Simulation summary

- Ca2Si2I (space group R-3m, #166): r²SCAN+rVV10 integrated solar absorptance A_sol of an optically flat surface 49 %, Q_LSP (−ε′/ε″) at 633 nm 0.07, spectral reflectance at 633 nm 52 %
- MgMn4Te5 (space group Cmcm, #63): r²SCAN+rVV10 largest altermagnetic splitting between spin-up and spin-down bands 0.62 eV, average AM spin splitting 0.137 eV, energy of the lowest non-altermagnetic order relative to the lowest altermagnetic order 4.3 meV per magnetic atom
- B2 CoAl (space group Pm-3m), +2.25% uniaxial strain along [110]: EAM (force field) minimum optical phonon frequency ω_min at the Γ point (imaginary modes negative) 340.5 1/cm
- NaAgBr2 (space group P4/mmm, #123): r²SCAN+D3(BJ) electron effective mass m* 0.25 mₑ
- Ta2Si3C5 (space group R3m, #160), neutral missing C atom (v_{C}) (site 2 of 5), 40-site supercell: GGA-PBEsol electronic DOS in a window of about ±0.4 eV centered on the Fermi energy 0.303 states/eV per atom
- Ba3Ca3Sb4 (space group Pmc2_1, #26): r²SCAN density 4.35 g cm⁻³, atomisation energy per atom 3.44 eV per atom
- antifluorite Rb2Se: GGA-PBEsol average volume per atom 41.7 A^3/atom [lab value: volume = 42.97 Å³/atom (diffraction)]
- Ru2GeTi (space group P4/mmm, #123): GGA-PBEsol minimum optical phonon frequency ω_min at the Γ point (imaginary modes negative) 126.2 1/cm, ρ_ab (phonon-limited, 300 K) 20.12 μΩ-cm, c-axis electron-phonon resistivity at 300 K 70.98 μΩ-cm, λ_e-ph 0.291, electron mean free path at 300 K 11.43 nm
- TcPd2 (space group Immm, #71): GGA-PBEsol density 12.14 g cm⁻³, density of states at the Fermi level 0.89 per eV per atom
- SnTi3Se8 (space group P-4, #81): GGA-PBEsol calculated E_g^dir 0.950 eV
- wurtzite BeO (space group P6_3mc, #186): r²SCAN density 3.03 g cm⁻³, energy relative to the most stable decomposition products -2964 meV per atom, atomisation energy per atom 6.30 eV per atom [lab value: density = 2.9 g/cm³ (ceramic, 99.5% BeO), cohesive energy = 1183.1 kJ/mol (298 K, standard enthalpy of atomisation)]
- YTaO4 (space group P-4m2, #115), under an applied pressure of 9 GPa: GW (G0W0@PBE) calculated E_g^dir 4.102 eV [lab value: YTaO4 (C2/c) at ambient pressure: band gap = 5.0 eV (transmittance)]
- LiGa3O5 (space group C2/m): HSE calculated E_g^dir 4.51 eV
- CaI3(SCN) (space group P-1, #2): r²SCAN+rVV10 static dielectric constant 12.6
- LaAlSnS4 (space group P2_1, #4): r²SCAN formation enthalpy -1.47 eV per atom
- NbHSe2 (space group P6_3/mmc, #194): HSE calculated E_g^dir 2.58 eV
- MoP (space group P-6m2, #187), ε_biax = +3% in the (10-10) plane: GGA-PBEsol minimum optical phonon frequency ω_min at the Γ point (imaginary modes negative) 374.5 1/cm, λ_e-ph 0.308, electron mean free path at 300 K 9.151 nm
- Y2Ni2I (space group P-6m2, #187): r²SCAN+rVV10 surface energy weighted by Wulff facet area fractions 0.90 J/m^2, Wulff area ratio A_{hkl}/A_total for the dominant form 44 %, particle flatness (Wulff model) 2.17, Wulff shape elongation 1, sphericity of the Wulff shape 0.85
- NdNbO4 (space group C2/c): HSE (remark: 4f levels left out) calculated bandgap 5.37 eV
- rutile-type SiO2, uniaxial strain ∥ [110]: -3.6%: GGA-PBEsol calculated bandgap 5.55 eV [lab value: unstrained SiO2 (P42/mnm): optical gap = 8.75 eV (single crystal, 290 K, optical absorption threshold)]
- SiOS (space group Cmc2_1, #36): r²SCAN high-frequency dielectric constant 3.43
- CrVF5 (space group C2/c, #15): r²SCAN maximum local moment m_max 3.02 μB, magnetization 0.00 T, FM stabilisation energy against the most favourable competing order -2 meV per magnetic atom [lab value: saturation moment per atom = 0.123 μB]
- zinc blende InP (space group F-43m, #216), uniaxial strain ∥ [001]: -0.75%: GGA-PBEsol average volume per atom 25.3 A^3/atom [lab value: unstrained InP (F-43m): volume = 25.27 Å³/atom (diffraction)]
- Ga2AlBN4 (space group P-42m, #111), (001) plane strained biaxially by +2.25%, remaining dimensions unchanged: r²SCANh calculated bandgap 3.84 eV